r²SCAN+rVV10 run on CsLuS₂ (R3̄m) finished: volume = 27.3 Å³ per atom
r²SCAN run on SrCu2Ga2 (I4/mmm) finished: formation energy = -0.27 eV per atom
r²SCAN run on Tl2GeF6 (Fm-3m) finished: Fröhlich coupling α of the electrons = 6.20, Fröhlich coupling α of the holes = 11.85, mean energy of the longitudinal polar phonons = 23 meV, electronic permittivity behind the polarons = 2.61, static permittivity behind the polarons = 13.8
r²SCAN+U run on Ca3Fe3O8 (P2/m) finished: computed band gap = 0.00 eV
HSEsol run on Lu₂YN₃ (Immm) finished: computed widest gap near the Fermi level = 0.894 eV, computed gap between filled and empty levels = 0.894 eV
r²SCAN run on Rh₅Ga₂Si (Pbam) finished: volume = 13.4 Å³ per atom
r²SCAN+U run on Cs₂RbCrO₄ (Pmmn) (remark: the magnetic order is undecided) finished: largest atomic moment = 0.78 μB, magnetisation = 0.06 T, lead of parallel spins over the best other order = 0.0 meV per magnetic atom
PET-MAD corrected by r²SCAN, by classical dynamics run on Ra5Cl2F8 (I4/mmm) finished: activation energy of F's diffusion in the perfect crystal, in dynamics under a potential corrected by DFT = 1.72 eV
r²SCAN run on Na4UO5 (I4/m) finished: magnetic moment = 0.00 μB per atom
r²SCAN run on Bi₂Si₂O₇ (C2/m) finished: density = 6.38 g/cm³, energy above competing phases = 53 meV/atom, cohesive energy = 5.31 eV/atom
r²SCAN run on LiBC₂ (C2/m) finished: density = 2.08 g/cm³, cohesive energy = 6.00 eV/atom, states at Fermi level = 0.03 per eV per atom
r²SCAN+rVV10 run on ScBeB (P6̄m2) finished: volume = 11.8 Å³ per atom
r²SCAN+rVV10 run on NaTh₂S₆ (Pmm2) finished: width of the clear window above the lowest plasmon = 0.68 eV, width of the hyperbolic range of photon energy = 1.34 eV, chroma C* = 7, lightness L* = 46, redness a* = 1, yellowness b* = -7
GGA-PBEsol run on CuAl (P6₃/mmc), at the lattice parameters of AgAl finished: elastic constant C44 = 17.92 GPa, Drude plasma energy (mean over directions) = 7.096 eV, Drude plasma energy (in the basal plane) = 7.285 eV, Drude plasma energy (along c) = 6.701 eV, resistivity times mean free path, ρλ (mean over directions) = 9.813 10⁻¹⁶ Ω m², resistivity times mean free path, ρλ (in the basal plane) = 9.193 10⁻¹⁶ Ω m²
PET-OMat-S (machine-learned potential) run on TiWRuC (P63mc) finished: formation energy = -0.35 eV per atom
CHGNet 0.3.0 (machine-learned potential) run on rutile SnO2 (P42/mnm), -1% biaxial strain in the (001) plane finished: energy relative to the unstrained cell = 1.750 meV/atom, mean in-plane stress, positive in tension = -2.258 GPa
GGA-PBE run on AlWO₄ (C2/m) finished: volume = 10.2 Å³ per atom; vs experimental value: volume 9.78 Å³/atom (diffraction)
r²SCAN run on Ca4N3 (I-43d) finished: volume = 15.4 Å³ per atom
RPBE run on ordered Hf₀.₅Ti₀.₅Si₂ (Amm2), Ta-on-Hf substitution (TaHf), 1 of 9 replaced (remark: doubtful: it includes the strain energy of another functional's geometry) finished: substitution energy = 0.80 eV
PET-MAD-S 1.6 (machine-learned potential) run on ScYAlN₃ (P3m1) finished: shear modulus (Hill average) = 121.9 GPa, Young's modulus (Hill average) = 300.8 GPa, elastic constant C11 = 356.7 GPa, elastic constant C12 = 124.2 GPa, elastic constant C13 = 78.63 GPa, elastic constant C33 = 422.7 GPa
GGA-PBEsol run on TiTaSi4 (C2/m), (110) surface, 10.2 Å film finished: surface energy = 1.92 J/m²
PBE+D4+U run on zinc-blende ZnS (F-43m), -1% uniaxial strain along [110] finished: hole mass (harmonic mean over directions) = 0.406 m_e, energy relative to the unstrained cell = 0.619 meV/atom, uniaxial stress, positive in tension = -0.967 GPa; vs experimental value: unstrained ZnS (zincblende, F-43m): hole mass 0.59 m_e (300 K)
r²SCAN run on Cs₂KOsO₆ (P4̄2₁m) finished: density = 5.25 g/cm³, cohesive energy = 4.18 eV/atom
GGA-PBEsol run on wurtzite cadmium sulfide (P6₃mc) finished: shear modulus (Hill average) = 17.18 GPa, Young's modulus (Hill average) = 47.14 GPa, elastic constant C11 = 85.59 GPa, elastic constant C12 = 52.50 GPa, elastic constant C13 = 45.23 GPa; vs experimental value: shear modulus 15 GPa (hexagonal, 293 K, polycrystal average from single-crystal data), Young's modulus 45 GPa, C11 90.7 GPa, C12 50.4 GPa (single crystal, 298 K), C13 46.16 GPa (hexagonal, single crystal, 298 K)
MACE-MPA-0 (machine-learned potential) run on rock-salt ZrC (Fm-3m), +3% uniaxial strain along [110] finished: volume = 13.4 Å³ per atom; vs experimental value: unstrained ZrC (Fm-3m): volume 12.98 Å³/atom (298 K, diffraction)
r²SCAN+rVV10 run on K₄Hf₃Se₁₄ (C2/c) finished: formation energy = -1.15 eV per atom
r²SCAN run on chalcopyrite zinc silicon phosphide finished: density = 3.41 g/cm³, energy above competing phases = -156 meV/atom, cohesive energy = 3.63 eV/atom; vs experimental value: density 3.39 g/cm³ (X-ray)
r²SCAN+rVV10, averaged at 300 K run on TlFeS₂ (P4₂/mmc) finished: mean hole mass = 1.32 mₑ
r²SCAN run on antiperovskite Mn₃ZnN (Pm3̄m) finished: magnetic moment = 0.00 μB per atom
vdW-DF-cx run on γ-TiAl (P4/mmm), at 8 GPa finished: volume = 15.0 Å³ per atom
r²SCAN run on TlFeO₂ (I4̄2d) finished: largest atomic moment = 3.49 μB, magnetisation = 0.00 T, lead of parallel spins over the best other order = -464 meV per magnetic atom
r²SCAN run on Th₄Pa₃Ru₃ (Pnma) finished: computed band gap = 0.00 eV